compound  symmetry  system  experiment  functional  remark  result
hexagonal WSi2  P6_222, no. 180  under uniaxial strain of -0.5% in the [1-100] direction  unstrained WSi2 (I4/mmm): volume 13.48 Å³/atom (diffraction)  r2SCAN+rVV10+SOC  -  volume 13 Å³ per atom
strontium copper oxide (Sr2CuO4)  I4/mmm, no. 139  -  -  r2SCAN  -  wavelength (dip in reflectance) 550 nm; reflectance (dip in reflectance) 31 %
LaAu2B2C  I4/mmm, no. 139  -  -  PBEsol  -  calculated band gap 0.0 eV
scandium molybdenum oxide (Sc6MoO12)  R-3, no. 148  Mo self-interstitial, optimal growth conditions for forming the defect  -  r2SCAN with HSE06 band edges  further charges may be stable  formation energy with Fermi level at valence band top (charge +6) -12.30 eV; formation energy with Fermi level at valence band top (charge +5) -10.31 eV; formation energy with Fermi level at valence band top (charge +4) -8.21 eV; formation energy with Fermi level at valence band top (charge +3) -5.60 eV; formation energy with Fermi level at valence band top (charge +2) -2.27 eV